First-principles data

BeCdGe2As4 in I-42m
functional: HSE06
κ<sub>L</sub> along a at 300 K (HSE06, BTE): 19.20 W/m·K
HSE06-BTE κ<sub>l</sub> ∥ b at 300 K: 19.20 W/m·K
lattice thermal conductivity along the c axis at 300 K (BTE, HSE06): 13.62 W/m·K
phonon mean-free-path at a normalised accumulated thermal conductivity of 0.5 at 300 K (Peierls–Boltzmann equation, HSE06): 252.5 nm
Tr(κ<sub>L</sub>)/3 of the isotope-pure crystal at 300 K from the phonon Boltzmann equation with HSE06: 18.02 W/m·K
proportion of heat-carrying phonon scattering due to 4-phonon interactions at 300 K (Peierls-Boltzmann equation, HSE06 hybrid functional): 10.0 %

MgGe(PO4)2 in C2/m
functional: HSE06
κ<sub>L</sub> along a at 300 K (HSE06, BTE): 6.99 W/m·K
HSE06-BTE κ<sub>l</sub> ∥ b at 300 K: 9.17 W/m·K
lattice thermal conductivity along the c axis at 300 K (BTE, HSE06): 3.91 W/m·K
phonon mean-free-path at a normalised accumulated thermal conductivity of 0.5 at 300 K (Peierls–Boltzmann equation, HSE06): 20.1 nm
Tr(κ<sub>L</sub>)/3 of the isotope-pure crystal at 300 K from the phonon Boltzmann equation with HSE06: 6.78 W/m·K
proportion of heat-carrying phonon scattering due to 4-phonon interactions at 300 K (Peierls-Boltzmann equation, HSE06 hybrid functional): 12.7 %

La2CuInS5 in Pnma
functional: HSE06
κ<sub>L</sub> along a at 300 K (HSE06, BTE): 0.99 W/m·K
HSE06-BTE κ<sub>l</sub> ∥ b at 300 K: 1.59 W/m·K
lattice thermal conductivity along the c axis at 300 K (BTE, HSE06): 0.76 W/m·K
phonon mean-free-path at a normalised accumulated thermal conductivity of 0.5 at 300 K (Peierls–Boltzmann equation, HSE06): 12.8 nm
Tr(κ<sub>L</sub>)/3 of the isotope-pure crystal at 300 K from the phonon Boltzmann equation with HSE06: 1.12 W/m·K
proportion of heat-carrying phonon scattering due to 4-phonon interactions at 300 K (Peierls-Boltzmann equation, HSE06 hybrid functional): 14.0 %

BiGaTeO6 in P312
functional: HSE06
κ<sub>L</sub> along a at 300 K (HSE06, BTE): 5.00 W/m·K
HSE06-BTE κ<sub>l</sub> ∥ b at 300 K: 5.00 W/m·K
lattice thermal conductivity along the c axis at 300 K (BTE, HSE06): 4.02 W/m·K
phonon mean-free-path at a normalised accumulated thermal conductivity of 0.5 at 300 K (Peierls–Boltzmann equation, HSE06): 16.1 nm
Tr(κ<sub>L</sub>)/3 of the isotope-pure crystal at 300 K from the phonon Boltzmann equation with HSE06: 4.70 W/m·K
proportion of heat-carrying phonon scattering due to 4-phonon interactions at 300 K (Peierls-Boltzmann equation, HSE06 hybrid functional): 9.9 %

monoclinic O<sub>3</sub>Y<sub>2</sub>
functional: HSE06
κ<sub>L</sub> along a at 300 K (HSE06, BTE): 4.28 W/m·K
HSE06-BTE κ<sub>l</sub> ∥ b at 300 K: 5.29 W/m·K
lattice thermal conductivity along the c axis at 300 K (BTE, HSE06): 3.96 W/m·K
phonon mean-free-path at a normalised accumulated thermal conductivity of 0.5 at 300 K (Peierls–Boltzmann equation, HSE06): 31.8 nm
Tr(κ<sub>L</sub>)/3 of the isotope-pure crystal at 300 K from the phonon Boltzmann equation with HSE06: 4.52 W/m·K
proportion of heat-carrying phonon scattering due to 4-phonon interactions at 300 K (Peierls-Boltzmann equation, HSE06 hybrid functional): 10.0 %
lab value: O3Y2 (Ia-3): thermal conductivity = 12.8 W/(m K) (295 K); O3Y2 (cubic, Ia-3): thermal conductivity = 14 W/(m K) (polycrystal, 300 K)